Cd₃SnSe₄ [I4̄2m, #121] by optPBE-vdW -> cell volume per atom 32.4 Å³ per atom
CuAlSi₂As₄ [I4̄, #82] by r2SCAN -> cell volume per atom 21.1 Å³ per atom
CaGeO₃ (calcium metagermanate) [P1̄, #2] by HSE06 -> cell volume per atom 13.7 Å³ per atom; vs expt.: volume = 14.31 Å³/atom (diffraction)
Ba2RhZn [P21/m] by r2SCAN -> cell volume per atom 33.1 Å³ per atom